Calculated properties

formula	space group	experiment	functional	result
monoclinic Fe3CoPd4	No. 12	-	EAM (force field)	shear modulus (VRH average) 56.82 GPa; modulus of elasticity (Hill average) 154.3 GPa; Poisson's ratio from the Hill-averaged bulk and shear moduli 0.358; isotropic aggregate VP 5.026 km/s; aggregate shear-wave velocity VS 2.363 km/s; ΘD (elastic) 334.2 K
trigonal CsTlSnF6	No. 149	-	DFT (PBEsol)	shear modulus (VRH average) 5.13 GPa; modulus of elasticity (Hill average) 13.87 GPa; C11 32.63 GPa; C12 24.90 GPa; C13 9.92 GPa; C33 12.89 GPa
monoclinic GaAlP2	No. 11	-	DFT (PBEsol)	shear modulus (VRH average) 47.06 GPa; modulus of elasticity (Hill average) 117.6 GPa; Poisson's ratio from the Hill-averaged bulk and shear moduli 0.249; empirical Vickers hardness estimate 7.107 GPa; isotropic aggregate VP 6.629 km/s
tetragonal Sc3Ni2Cd	No. 123	-	PET-OMat-S (machine-learned potential)	shear modulus (VRH average) 39.04 GPa; modulus of elasticity (Hill average) 101.6 GPa; C11 139.2 GPa; C12 56.99 GPa; C13 65.59 GPa; C33 114.6 GPa
Cs4KCuO2S	P4/mmm	-	r2SCAN meta-GGA	shear modulus (VRH average) 8.53 GPa; modulus of elasticity (Hill average) 22.80 GPa; C11 39.88 GPa; C12 10.60 GPa; C13 13.70 GPa
monoclinic GeSi4C	No. 8	-	HSE06 hybrid DFT	shear modulus (VRH average) 84.93 GPa; modulus of elasticity (Hill average) 205.4 GPa; Poisson's ratio from the Hill-averaged bulk and shear moduli 0.209; empirical Vickers hardness estimate 12.82 GPa; isotropic aggregate VP 8.415 km/s; aggregate shear-wave velocity VS 5.101 km/s
epsilon-FeSi	P213	shear modulus 116.5 GPa (ultrasonic interferometry with synchrotron X-rays), Young's modulus 310 GPa	DFT (PBEsol)	shear modulus (VRH average) 149.3 GPa; modulus of elasticity (Hill average) 371.2 GPa; relative energy E_rel vs. the CsCl-type polymorph -3.29 meV per atom; Poisson's ratio from the Hill-averaged bulk and shear moduli 0.243; isotropic aggregate VP 8.212 km/s; aggregate shear-wave velocity VS 4.787 km/s
tetragonal Ti3MoRu2	No. 123	-	PET-OMat-S (machine-learned potential)	shear modulus (VRH average) 73.03 GPa; modulus of elasticity (Hill average) 194.8 GPa; C11 326.5 GPa; C12 141.7 GPa; C13 125.9 GPa; C33 319.8 GPa
tetragonal MgAg2SiSe4	No. 82	-	PET-MAD-S 1.6 (machine-learned potential)	shear modulus (VRH average) 13.81 GPa; modulus of elasticity (Hill average) 37.96 GPa; C11 63.99 GPa; C12 46.00 GPa; C13 43.93 GPa; C33 59.21 GPa
trigonal LiRhSe2	No. 164	-	PET-OMAD-S (machine-learned potential)	shear modulus (VRH average) 30.39 GPa; modulus of elasticity (Hill average) 77.95 GPa; C11 133.5 GPa; C12 51.53 GPa; C13 37.54 GPa; C33 62.39 GPa
monoclinic Y2S2Se	No. 5	-	MACE-MPA-0+D3(BJ) (machine-learned potential)	shear modulus (VRH average) 26.32 GPa; modulus of elasticity (Hill average) 66.04 GPa; frequency of the highest optical mode at Γ in the computed cell 308.8 1/cm; energy difference ΔE with respect to the Immm ordered configuration 11.12 meV per atom; Poisson's ratio from the Hill-averaged bulk and shear moduli 0.254; isotropic aggregate VP 4.442 km/s
monoclinic Al2Ga2SnAs2Se	No. 5	-	DFT (PBEsol)	shear modulus (VRH average) 31.22 GPa; modulus of elasticity (Hill average) 79.39 GPa; frequency of the highest optical mode at Γ in the computed cell 343.7 1/cm; energy relative to the composition-weighted average of Ga4SnAs2Se and Al4SnAs2Se in their I-42m forms -0.174 meV per atom; Poisson's ratio from the Hill-averaged bulk and shear moduli 0.272; isotropic aggregate VP 4.677 km/s
NaRhBr6	R-3	-	SevenNet-l3i5 (machine-learned potential)	shear modulus (VRH average) 3.23 GPa; modulus of elasticity (Hill average) 8.89 GPa; C11 18.25 GPa; C12 9.23 GPa; C13 10.50 GPa; C33 13.45 GPa
Sr2MgBN3	P4/mmm	-	MACE-MPA-0 (machine-learned potential)	shear modulus (VRH average) 25.30 GPa; modulus of elasticity (Hill average) 68.83 GPa; C11 150.9 GPa; C12 34.52 GPa; C13 67.77 GPa; C33 99.20 GPa
cubic TiMnIrSn	No. 216	-	DFT (PBEsol)	shear modulus (VRH average) 102.2 GPa; modulus of elasticity (Hill average) 265.7 GPa; C11 345.7 GPa; C12 157.9 GPa; C44 108.2 GPa
orthorhombic Zr2As2Te	No. 71	-	PET-OMat-S (machine-learned potential)	shear modulus (VRH average) 36.29 GPa; modulus of elasticity (Hill average) 89.85 GPa; Poisson's ratio from the Hill-averaged bulk and shear moduli 0.238; isotropic aggregate VP 4.260 km/s; aggregate shear-wave velocity VS 2.499 km/s; ΘD (elastic) 277.4 K